compound & symmetry & system & method & remark & result & measured \\
\hline
MgHgSe2 & Cm & - & PBEsol & - & formation energy per atom -0.7 eV per atom & - \\
Ba2FeNbO6 & Fm-3m & - & MACE-MPA-0 (machine-learned potential) & - & elastic-constant Debye temperature TD 457.6 K & - \\
YbBi2O4I & P4/mmm & - & r²SCAN & - & magnetization M 0.0 Bohr magnetons per atom & saturation moment per atom 0.225 μB (tetragonal P4/mmm, powder, in a saturating field, 0.4 K, isothermal magnetization up to 70 kOe) \\
epsilon-Bi2O3 & Pccn & C on O's site, site 8e at 0.13 0.06 0.83 & HSE06 & further charges may be stable & (4+/2−) transition level above the valence band 2.51 eV; (4+/2−) transition level below the conduction band 0.76 eV & - \\
Y6CoSn2 & Imm2 & - & r²SCAN & - & m(Sn) -0.06 μ_B & - \\
intermetallic La4Pd7Au & #2 & - & r²SCAN & - & ρλ along the worst axis 48.3 ×10⁻¹⁶ Ω m² & - \\
Ti2SbS6 & #12 & - & r2SCAN+rVV10 & - & unscreened free-carrier plasma energy ħω_p 2.00 eV; smallest principal Drude plasma energy ħω_p 0.44 eV; ħω of the lowest plasmon 8.21 eV; onset of interband transitions 0.33 eV; opaque-surface solar absorptance α_sol 67 %; T_vis of a 10 nm film 54 % & - \\
Lu2O2Se & #194 & - & r²SCAN & - & energy above the ground-state hull 0.0 meV/atom; cohesive energy 6.73 eV per atom; density 9.44 g/cc & - \\
intermetallic Ti6RhSn2 & #189 & - & r²SCAN & - & magnetization M 0.0 Bohr magnetons per atom & - \\
rhombohedral AgBiSe2 & - & - & HSE06 + SOC & - & Seebeck coefficient at zero doping and T = 300 K 108 μV K⁻¹; Seebeck coefficient at zero doping and T = 600 K 119 μV K⁻¹; Seebeck coefficient at zero doping and T = 900 K 125 μV K⁻¹ & - \\
4H-SiC & P63mc & As on Si's site next to a vacancy of Si & r²SCAN & As_Si–v_Si can rearrange into a lower defect & (1−/2−) double acceptor level above the valence band 1.96 eV; (2−/3−) triple acceptor level above the valence band 2.39 eV & - \\
vanadium telluride V2Te3 & #12 & - & r2SCAN+rVV10 & - & magnetization M 0.0 Bohr magnetons per atom & - \\